Calculated properties

Crystal  Symmetry  System  Functional  Computed band-gap energy [eV]  lab value
ZnGa₂Se₄ (zinc gallium selenide)  No. 11  -  HSE06  1.80  ZnGa2Se4 (phase not stated): band gap 2.2 eV (298 K, approximate value)
Ca2AuO2I  R-3m  +0.75% biaxial strain in the (10-10) plane  HSE06  2.82  -
LiPuBr₆  No. 12  -  HSE06  1.32  -
Ti₅In₃  No. 69  -  r2SCAN  0.00  -
AgAuCl4  C2/c  +2% biaxial strain in the (001) plane  HSE06+D3(BJ)  2.01  -
LiIn₂AsTeSe  No. 44  -  HSE06  1.13  -
RbMg₃CdP₃  No. 25  with the lattice vectors of CsMg₃CdP₃  HSE06  1.90  -
UAsTe  No. 129  -  HISS  0.00  UAsTe (UGeTe type, I4/mmm): band gap 0 eV (metallic, no gap)
Bi2OS2  P4/nmm  -  r2SCAN+D3(BJ)  1.10  optical gap 0.99 eV (from a Tauc plot that assumes a direct transition, at an unstated temperature, by diffuse reflectance, on a powder)
MgAg₂SnSe₄  No. 121  -0.75% (110) biaxial strain  HSE06  1.07  -
Ta₂Ru₂IrCo₃  No. 12  -  HISS+SOC  0.00  -
spinel zinc gallate  No. 227  -  HSEsol  4.50  -